hybrid DFT (HSE06) gives AlB2-type HfB2 in P6/mmm a volume of 9.9 Å³ per atom. In experiments on HfB2 (P6/mmm), the volume is 9.90 Å³/atom (diffraction).
DFT (r2SCAN) gives PtZrMg$_{2}$ in No. 216 an energy above hull of 30 meV/atom, a cohesive energy of 4.32 eV/atom, a density of 7.70 g/cm³ and a formation energy with spin-orbit coupling of -0.615 eV/atom.
r2SCAN+rVV10 predicts that C16H8F4I2N2O2 in P-1 has a quadrupole coupling size (N) of 1.81 MHz, a highest NQR line (N) of 1.39 MHz, a field gradient Vzz (I) of 131 ×10²¹ V/m², a field gradient's asymmetry (I) of 0.08, a quadrupole coupling size (I) of 2177 MHz and a highest NQR line (I) of 652 MHz.
DFT (r2SCAN) predicts that Al$_{8}$Ga$_{8}$Mg$_{6}$GdLiO$_{32}$ in No. 1 (remark: the magnetic order is undecided) has a largest atomic moment of 6.77 μB, a magnetisation of 0.15 T and a lead of parallel spins over the best other order of 0.0 meV per magnetic atom.
DFT (r2SCAN) predicts that Hf$_{4}$Ca$_{3}$SrO$_{12}$ in No. 6 has an electronic permittivity of 4.09, an ionic permittivity of 25.5, a refractive index of 2.02, a birefringence of 0.016, a reflectance below the gap of 0.114 and an electronic polarisability of 31.3 Å³ per formula unit.
DFT (r2SCAN) gives WTa in No. 221 a shear modulus of 71.9 GPa, a Young's modulus of 197 GPa, a Poisson ratio of 0.37, a density of 18 g/cm³, a hydrostatic bulk modulus of 258 GPa and a universal anisotropy index of 0.09.
r2SCAN+SOC gives mobile holes (h⁺) in vacancy-ordered double perovskite cesium hexachlorotitanate a Seebeck coefficient at 600 K (doping 1e+18 per cm³) of 806 μV/K, a Seebeck coefficient at 600 K (doping 1e+19 per cm³) of 608 μV/K, a Seebeck coefficient at 600 K (doping 1e+20 per cm³) of 410 μV/K and a Seebeck coefficient at 600 K (doping 1e+21 per cm³) of 212 μV/K.
hybrid DFT (HSE06) gives BiRbH$_{2}$F$_{8}$ in No. 2 a computed least direct gap of 5.17 eV, a computed band gap with spin-orbit coupling of 5.18 eV and a computed least direct gap with spin-orbit coupling of 5.21 eV.
DFT (r2SCAN) predicts that Cu$_{2}$RhSc$_{3}$ in No. 164 has a shear modulus of 42.3 GPa, a Young's modulus of 113 GPa, a Poisson ratio of 0.33, a density of 6.00 g/cm³, a hydrostatic bulk modulus of 111 GPa and a universal anisotropy index of 0.15.
r2SCAN with HSE06 band edges gives arsenic substituting for selenium ($\mathrm{As_{Se}}$) in sodium triselenide in No. 62 (site 4c at 0.38 0.25 0.2) an emission width at 300 K (hole capture at charge -1) of 0.32 eV.
r2SCAN+rVV10 with HSE06 band edges gives lithium substituting for magnesium ($\mathrm{Li_{Mg}}$) in ordered Mg$_{0.4}$Cd$_{0.6}$Se in No. 119 (remark: further charges may be stable) a transition level above valence band (0/-1) of 0.40 eV and a transition level below conduction band (0/-1) of 1.85 eV.
DFT (r2SCAN) gives GaTa$_{3}$ in No. 82 a field gradient Vzz (Ga) of 5.13 ×10²¹ V/m², a field gradient's asymmetry (Ga) of 0.24, a quadrupole coupling size (Ga) of 21.2 MHz and a highest NQR line (Ga) of 10.7 MHz.
DFT (r2SCAN) gives GaZn$_{2}$Ba$_{6}$ in No. 71 a mean Bader basin volume (Ba) of 40.0 Å³, a mean Bader basin volume (Zn) of 41.5 Å³ and a mean Bader basin volume (Ga) of 59.0 Å³.
DFT (r2SCAN) gives Ca2TiIrO6 in P21/c a cohesive energy with spin-orbit coupling of 5.89 eV/atom.
r2SCAN+U gives cobalt fluoride in No. 136 an electron effective mass of 21.00 electron masses.
r2SCAN+SOC predicts that MnIn4 in Im-3m has an orbital moments (spins along a, Mn) of -0.009 μB.
r2SCAN+rVV10 gives Ga$_{4}$InCuTe$_{8}$ in No. 111 an electron mass (in the ab plane) of 0.23 m_e and an electron mass (along c) of 0.25 m_e.
r2SCAN+rVV10 predicts that RhAgNa$_{2}$Br$_{6}$ in No. 146 has a mean Bader basin volume (Na) of 9.7 Å³, a mean Bader basin volume (Ag) of 19.4 Å³, a mean Bader basin volume (Rh) of 14.9 Å³ and a mean Bader basin volume (Br) of 34.1 Å³.
DFT (r2SCAN) predicts that tin(IV) sulfate in No. 14 has a mean Bader basin volume (Sn) of 9.6 Å³, a mean Bader basin volume (S) of 3.6 Å³ and a mean Bader basin volume (O) of 15.8 Å³.
DFT (r2SCAN) gives Sn$_{7}$Mn$_{2}$La$_{3}$ in No. 65 a computed band gap of 0.00 eV.
r2SCAN+rVV10 predicts that HgNa$_{6}$Br$_{6}$Cl$_{2}$ in No. 225 has a formation energy of -1.63 eV per atom.
DFT (r2SCAN) gives ZnCu$_{6}$Pt in No. 123 an interband ε2 (0.5 eV) of 151, an interband ε2 (0.75 eV) of 83, an interband ε2 (1 eV) of 34, an interband ε2 (1.25 eV) of 20, an interband ε2 (1.5 eV) of 15 and an interband ε2 (2 eV) of 12.
r2SCAN+rVV10 with HSE06 band edges predicts that zinc substituting for indium ($\mathrm{Zn_{In}}$) in In$_{2}$Mg$_{2}$Se$_{5}$ in No. 164 (in the growth that favours it most) has a formation energy with Fermi level in mid gap of 0.29 eV.
r2SCAN+SOC gives n-type carriers in K$_{4}$P$_{3}$ in No. 63 (remark: The undoped crystal's own electrons and holes change the coefficient by 10 μV/K or more up to 10²⁰ per cm³ at 300 K, up to 10²¹ at 600 K and up to 10²¹ at 900 K, and the second set's often at heavier doping and lower temperature too. Those values, of which some even have their sign reversed, hang on the overlap, and on giving electrons and holes the same relaxation time. r2SCAN can close a real gap. HSE06 gives these bands no gap) a Seebeck coefficient at 900 K (doping 1e+18 per cm³) of 3 μV/K, a Seebeck coefficient at 900 K (doping 1e+19 per cm³) of 3 μV/K, a Seebeck coefficient at 900 K (doping 1e+20 per cm³) of 4 μV/K and a Seebeck coefficient at 900 K (doping 1e+21 per cm³) of 12 μV/K.
r2SCAN+D4 gives Cu$_{4}$SeO in No. 215 a volume of 17.0 Å³ per atom.
r2SCAN+U+rVV10 gives ReFeF$_{7}$ in No. 12 a volume of 13.9 Å³ per atom.
r2SCAN+rVV10 with HSE06 band edges gives a hydrogen interstitial ($\mathrm{H_{i}}$) in AlCd$_{2}$AgTe$_{4}$ in No. 121 (in the growth that favours it most) a formation energy with Fermi level in mid gap of 1.87 eV.
AM05 gives ordered Hg$_{0.375}$Zn$_{0.625}$S$_{0.75}$Se$_{0.25}$ in No. 156 (remark: doubtful: the gap is so narrow that the bands may be crossed or inverted) a computed band gap of 0.02 eV.
r2SCAN with HSE06 band edges gives iron substituting for aluminum ($\mathrm{Fe_{Al}}$) in Al$_{4}$Bi$_{2}$O$_{9}$ in No. 55 (site 4e at 0 0 0.26, in the growth that favours it most) a formation energy with Fermi level at valence band top (charge -1) of 4.05 eV.
PBEsol+U gives V$_{3}$Ba$_{2}$O$_{9}$ in No. 4 an elastic constant (C11) of 56.2 GPa, an elastic constant (C12) of 50.8 GPa, an elastic constant (C13) of 21.9 GPa, an elastic constant (C22) of 118 GPa, an elastic constant (C23) of 42.8 GPa and an elastic constant (C33) of 126 GPa.
r2SCAN+rVV10 gives BeCdTe$_{2}$ in No. 8 (at 300 K) a lattice thermal conductivity (a) of 4.8 W/(m K), a lattice thermal conductivity (b) of 6.8 W/(m K) and a lattice thermal conductivity (c) of 5.9 W/(m K).
hybrid DFT (HSE06) gives CuLi$_{6}$B$_{4}$O$_{10}$ in No. 1 a computed band gap of 4.24 eV.